Simulation summary

At the r2SCAN+rVV10 level, MoTe₄Br (P1̄) (remark: without LO-TO splitting) shows a highest optical phonon frequency at Γ of 280 cm-1. Experimentally, Ta2Ni (I4/mcm) has a volume of 15.55 Å³/atom (diffraction). At the r2SCAN level, Ta2Ni (Fmmm) shows a V/N of 15.4 Å3/atom. According to r2SCAN, Cr₄GeSe₈ (F4̄3m) (at T = 600 K) (remark: metallic, and in good metals electrons carry most of the heat; the lattice part leaves out scattering by electrons, so may be too high) has a phonon thermal conductivity (κ_ph) of 3.7 W/m·K, an isotopically pure lattice thermal conductivity of 3.7 W/m·K, a lattice thermal conductivity at a crystallite size of 100 nm of 2.2 W/m·K, a thermal diffusivity α (lattice only) of 2.0 mm²/s, a ρc_v of 1.83 MJ/(m³ K) and a heat-capacity-weighted relative anharmonic linewidth (% of phonon frequency) of 2.1. At the HSE06 level, PdPt₂Ge (Fmmm) (at the lattice parameters of Pt₂NiGe) (remark: doubtful: the average over energy may be far from the value at the Fermi level itself, and can even change the other way) shows a density of states within about 0.2 eV of the Fermi energy of 0.158 states/eV per atom. At the PBEsol level, CuAsO₄ (I4̄) shows a Debye temperature Θ_D from the average sound velocity of 353.4 K. At the r2SCAN level, GaZrMg (I4/mmm) shows a 4d-projected local density of states at the Fermi level per eV per zirconium atom of 0.72, a 4s-projected local density of states at the Fermi level per eV per gallium atom of 0.009 and a 4p-projected local density of states at the Fermi level per eV per gallium atom of 0.24. According to HSE06, InGaCr2O6 (R3) has a theoretical bandgap of 4.06 eV. At the r2SCAN level, AlPt₃B (R3̄c) shows an interband imaginary permittivity ε″ at 3 eV of 18 and an interband imaginary permittivity ε″ at 5 eV of 8.4. According to vdW-DF, a Co dopant on a Bi site in Bi₂MgO₆ (P4₂/mnm) (site fraction 1/8) has a total spin moment m_s of the cell of 2.074 Bohr magnetons and a largest local magnetic moment (spin contribution) of 1.065 Bohr magnetons. According to r2SCAN+U, Fe₃SbP₆O₂₄ (R3) has a theoretical bandgap of 0.00 eV. According to r2SCAN+rVV10, ordered CdTe₀.₅Se₀.₅ (I4̄2d) has a r.m.s. amplitude of thermal vibration of Cd along the c-axis at T = 298 K of 0.152 Å, a 298 K rms displacement ⟨u_⊥c²⟩^(1/2) of cadmium atoms of 0.154 Å, a r.m.s. amplitude of thermal vibration of Te along the c-axis at T = 298 K of 0.133 Å, a 298 K rms displacement ⟨u_⊥c²⟩^(1/2) of tellurium atoms of 0.133 Å, a r.m.s. amplitude of thermal vibration of Se along the c-axis at T = 298 K of 0.128 Å and a 298 K rms displacement ⟨u_⊥c²⟩^(1/2) of selenium atoms of 0.133 Å. According to r2SCAN and HSE06, Ca₄EuO₁₀B₃ (Cm) (remark: signs depend on the cell's orientation) has a piezoelectric stress constant (e31) of 0.45 C/m², a piezoelectric stress constant (e32) of 0.53 C/m², a piezoelectric stress constant (e33) of -0.03 C/m² and a piezoelectric stress constant (e35) of 0.09 C/m².